Computed values

According to r2SCAN+rVV10 and r2SCAN, mercury diiodate [P2_1] has a centre wavenumber of the strongest Raman band of 699 1/cm, an area percentage of the strongest Raman peak of 13, a Raman scattering efficiency of the most intense mode of 650 ×10⁻⁹ per cm per sr, a spectrally integrated Raman efficiency (all bands) of 5100 ×10⁻⁹ per cm per sr and a ⟨ε_∞⟩ of 4.49.
At the r2SCAN with HSE06 band edges level, the point defect H_i in strontium orthogermanate [P2_1/c] (under the most favorable growth conditions for the defect) shows an energy of formation for net charge +1 with the electron chemical potential at the VBM of -2.23 eV and an energy of formation for net charge -1 with the electron chemical potential at the VBM of 5.71 eV.
According to r2SCAN, CaAsP [Pm] has a root-mean-square displacement of Ca along one axis at 0 K of 0.052 Å, a root-mean-square displacement of As along one axis at 0 K of 0.044 Å and a root-mean-square displacement of P along one axis at 0 K of 0.053 Å.
According to r2SCAN, V2RuSi [Ama2] has a Re(ε) at 633 nm of 1.9 and an imaginary part of the dielectric function at 633 nm of 33.
According to r2SCAN, Mg4P6N12Se [I-43m] has an electron–LO-phonon coupling constant α_e of 1.15, an electron-polaron binding energy E_b of 109 meV, an electron polaron mass of 0.58 m_0 and an average LO phonon energy of 94 meV.
According to r2SCAN, HfZrNiP [P2_1/m] has an absorption cross section per particle volume (C_abs/V) for a small sphere immersed in water, 400 to 700 nm of 14 μm²/μm³ and an absorption cross section per particle volume (C_abs/V) for a small sphere immersed in water, 700 to 1350 nm of 6.8 μm²/μm³.
At the r2SCAN+rVV10 level, PrAuBi2 [P4/nmm] (remark: metallic, and in good metals electrons carry most of the heat) shows a B/G of 2.91, a longitudinal sound velocity v_L of 2.96 km s⁻¹, a transverse sound velocity of 1.43 km s⁻¹, an average speed of sound of 1.61 km s⁻¹, a Debye temperature T_D of 160 K and a minimum lattice thermal conductivity of 0.36 W/(m·K).
At the r2SCAN+rVV10 level, Y2SnAt2 [R-3m] shows an electron affinity (EA) of a single layer of 3.91 eV, a single-layer thickness (outermost atoms, center to center) of 7.42 Å, a relaxation strain of the exfoliated layer of 0.0 %, a repeat distance per layer in the bulk of 10.86 Å and a shortest interlayer contact of 4.28 Å.
According to HSEsol, Tl2Se5 [C2/m] has a theoretical band gap of 0.66 eV.
According to DD-RSH-CAM, the point defect Al_Ti in TiSn3O8 [Immm] (remark: further charges may be stable) has an emission linewidth at 300 K for electron capture by the 0 charge state of 0.75 eV.
According to r2SCAN with HSE06 band edges, the point defect Nb_Hf in K2HfH6 [P-62m] has a number of singly occupied orbitals in the +1 charge state of 0.00, a number of singly occupied orbitals in the 0 charge state of 1 and a number of singly occupied orbitals in the -1 charge state of 0.00.
At the MACE-MPA-0 (machine-learned potential) level, Ru9Ir [P-6m2] shows an E_form of -0.01 eV per atom.
According to SevenNet-l3i5 (machine-learned potential), CaNi4O8 [R-3m] (+1.5% biaxial strain in the (0001) plane, other dimensions held) has a lowest zone-centre optic mode frequency (negative when imaginary) of 117.4 1/cm.
At the r2SCAN level, Fe6CoPt [Pmmm] shows a D(E) averaged from about 0.4 eV below to about 0.4 eV above E_F of 0.494 states/eV per atom, a spin polarization near E_F of -46.80 % and a max. atomic spin moment m_s of 3.083 Bohr magnetons.
According to r2SCAN, TiSi15C16 [I-43m] has a volume of 10.5 Å^3/atom.
As measured, FeB (Pnma) has an ordered moment of 1.1 μB (for Fe, 4 K, magnetisation). According to PBEsol+SOC, iron monoboride [Pnma] (↑↑ spin arrangement) has a max. atomic spin moment m_s of 1.164 Bohr magnetons and a largest single-atom μ_orb (magnitude) of 0.034 Bohr magnetons.
At the r2SCAN level, Tl3Fe2S4 [Pnma] shows an energy offset ΔE to the next same-spin valence band of 0.00 eV.
At the r2SCAN level, ZrTi3Ir4 [P4/mmm] shows a Zr 4d contribution to N(E_F) in states per eV per Zr atom of 0.52, a Ti 3d contribution to N(E_F) in states per eV per Ti atom of 0.62 and an Ir 5d contribution to N(E_F) in states per eV per Ir atom of 0.24.
According to r2SCAN+U, CaNiF5 [C2/c] has an electron m* (∥ b) of 2.0 m_0 and a m_e* at 2° from a of 22 m_0.
According to LDA, the (11-20) facet of InGeTe2 [R-3m] (film 8.5 angstroms in thickness) has an electron work function of 4.65 eV.
According to r2SCAN, a random alloy of Y0.5Bi1.5Ir2O7 [Fd-3m] has an E_form of -1.42 eV per atom.
According to PET-OMAD-S (machine-learned potential), the neutral point defect Zn_Mg (next to 1 Au, 3 Mg and 12 Zn) in Mg3AuZn8 [Cm] (pure-element reservoirs, 36-atom supercell) has an energy of formation of 0.57 eV.
According to r2SCAN, Ti5Cu2Ga5 [C2/m] has a Ti 3d contribution to N(E_F) in states per eV per Ti atom of 0.97, a Cu 3d contribution to N(E_F) in states per eV per Cu atom of 0.13, a Ga 4s contribution to N(E_F) in states per eV per Ga atom of 0.013 and a Ga 4p contribution to N(E_F) in states per eV per Ga atom of 0.14.
According to DD-RSH-CAM, the point defect V_N in Ca3AlN3 [P2_1/c] (Wyckoff 4e, x = 0.34, y = 0.07, z = 0.68) has a (+3/+2) triple donor level above the valence band of 0.71 eV, a (+3/+2) triple donor level below the conduction band of 3.33 eV, a (+2/+1) double donor level above the valence band of 1.53 eV, a (+2/+1) double donor level below the conduction band of 2.50 eV, a (+1/0) donor level above the valence band of 3.63 eV and a (+1/0) donor level below the conduction band of 0.41 eV.
According to r2SCAN, Ba3Ru2OsO9 [R-3m] has a magnitude of m_s(Ru) with SOC of 0.61 Bohr magnetons, a magnitude of m_s(Os) with SOC of 0.86 Bohr magnetons, a magnitude of m_s(O) with SOC of 0.11 Bohr magnetons and a total spin magnetic moment with spin-orbit coupling of 0.26 μB per formula unit.
According to PBEsol, Pt [Cmcm] has a lowest zone-centre optic mode frequency (negative when imaginary) of -46.99 1/cm.
According to r2SCAN, Nd5Co21B4 [P6/mmm] has a Re(ε) at 633 nm of -3.7 and an imaginary part of the dielectric function at 633 nm of 23.
At the r2SCAN level, Mg16PdAl12 [R3m] shows a minimum Mg–Pd interatomic distance of 2.61 Å, an Al–Al nearest-neighbor distance of 2.65 Å, a minimum Mg–Al interatomic distance of 2.86 Å and a Mg–Mg nearest-neighbor distance of 2.96 Å.
According to r2SCAN, Tl2Zr(AsO4)2 [P-3] has an electric field gradient V_zz at As of -5.08 ×10²¹ V/m², an EFG asymmetry parameter η at the As site of 0.00, a magnitude of the As quadrupole coupling constant of 38.2 MHz and a highest-frequency As NQR line of 19.1 MHz.
At the r2SCAN+U level, Co2(PO4)Cl [C2/c] shows a pressure coefficient of the band gap dE_g/dP of -10.7 meV/GPa, a theoretical band-gap deformation potential dE_g/d ln V of 1.06 eV, a theoretical change in the smallest direct energy gap per unit volumetric strain of 0.85 eV, a d ln μ/d ln V of the magnetic moment μ of 0.06 and a K of 99.4 GPa.
According to r2SCAN, Hf6SnBi [Pm-3] has an E_form of -0.15 eV per atom.
According to r2SCAN, BaRhIrCu [R3m] has a DOS at E_F of 0.63 per eV per atom.